Simulation summary

With r2SCAN, we obtain for Na4Au3Al [I4/mcm, no. 140] a bulk modulus B0 of 33 GPa.
Calculations on Ti4ZnAl11 [P4mm, no. 99] with r2SCAN yield a bulk modulus B0 of 115 GPa.
With PET-OMat-S (machine-learned potential), we obtain for Hf2W [C2/m, no. 12] a bulk modulus B0 of 124 GPa.
Calculations on Li3AlN2 [Ia-3] with r2SCAN yield a bulk modulus B0 of 112 GPa.
Calculations on Rh2CdIn3 [Fmmm, no. 69] with MACE-MPA-0 (machine-learned potential) yield a bulk modulus B0 of 82 GPa.
Calculations on TaIrGa [P-62m] with r2SCAN yield a bulk modulus B0 of 242 GPa.
With MACE-MPA-0 (machine-learned potential), we obtain for ZnWN2 [P63mc] a bulk modulus B0 of 239 GPa.
With r²SCAN+rVV10, we obtain for Bi31MoAs16S32 [Pm, no. 6] a bulk modulus B0 of 38 GPa.
Calculations on cupromolybdite (Cu3Mo2O9) with r²SCAN+U yield a bulk modulus B0 of 52 GPa.
Calculations on Nb2VMo5 [I4/mmm] with r2SCAN yield a bulk modulus B0 of 241 GPa.
With r2SCAN, we obtain for Y8Al [I4/mmm] a bulk modulus B0 of 40 GPa.
Calculations on MgTiNi2 [P4/mmm, no. 123] with r2SCAN yield a bulk modulus B0 of 114 GPa.
With r2SCAN, we obtain for CuGaAl6 [P4/mmm, no. 123] a bulk modulus B0 of 94 GPa.
With PET-OMAD-S (machine-learned potential), we obtain for InGa3As2N2 [Pm, no. 6] a bulk modulus B0 of 95 GPa.
Calculations on Ta4InSiC2 [P-6m2, no. 187] with r2SCAN yield a bulk modulus B0 of 206 GPa.
Calculations on SrCu2Zn3 [Cmcm] with r2SCAN yield a bulk modulus B0 of 71 GPa.
With PET-OMat-S+D3(BJ) (machine-learned potential), we obtain for Ge2Sn3S4Se6 [P3m1, no. 156] a bulk modulus B0 of 35 GPa.
With r²SCAN+rVV10, we obtain for Ca2Pd3Al [R-3m, no. 166] a bulk modulus B0 of 97 GPa.
With optB88-vdW, we obtain for chalcopyrite-type ZnSiP2 a bulk modulus B0 of 85 GPa. Experimentally, ZnSiP2 (I-42d) has a bulk modulus of 97.5 GPa (powder).
Calculations on Hf2MoHg [Fm-3m, no. 225] with r2SCAN yield a bulk modulus B0 of 153 GPa.
With r2SCAN, we obtain for CaLaON [P4/mmm, no. 123] a bulk modulus B0 of 121 GPa.
Calculations on CuAl5O8 [F-43m] with PBEsol yield a bulk modulus B0 of 205 GPa.
With PET-OMat-S (machine-learned potential), we obtain for LaSc2In3Te6 [Cm, no. 8] a bulk modulus B0 of 28 GPa.
Calculations on Mg2Hg4S2Te3Se [P1, no. 1] with r2SCAN yield a bulk modulus B0 of 45 GPa.